[r2SCAN+rVV10] Mn₃Br₄Cl₄ [C2/m, #12]: net moment = 0.28 μB per atom
[DFT (r2SCAN)] Pa₂Ni₆Ir₂P [Amm2, #38]: density = 12.98 g/cm³, energy above competing phases = -3 meV/atom, cohesive energy = 5.93 eV/atom, states at Fermi level = 0.79 per eV per atom
[DFT (r2SCAN)] Ta₂NbGaB₄ [P3m1, #156]: energy of formation = -0.69 eV per atom
[DFT (r2SCAN)] gamma-TiAl [P4/mmm, #123], uniaxial strain ∥ [110]: +2%, transverse dimensions constant: density of states within about 0.2 eV of the Fermi level = 0.801 states/eV per atom, mean Fermi velocity = 4.080 10⁵ m/s, Drude plasma energy (mean over directions) = 4.954 eV, resistivity times mean free path, ρλ (mean over directions) = 9.114 10⁻¹⁶ Ω m², energy relative to the unstrained cell = 3.920 meV/atom, uniaxial stress, positive in tension = 3.701 GPa
[DFT (r2SCAN)] palladinite (PdO): net moment = 0.00 μB per atom
[DFT (r2SCAN)] TaNiIr2 [Cmcm]: energy of formation = -0.58 eV per atom
[DFT (LDA)] BaAl2 [Fd-3m], compare: elements: volume in LDA = 23.95 Å³ per atom, formation energy in LDA = -0.286 eV per atom
[DFT (r2SCAN)] AlSb [F-43m]: shear modulus = 33 GPa, Young's modulus = 82 GPa [expt.: shear modulus 31.9 GPa, Young's modulus 83 GPa (polycrystal, 298 K)]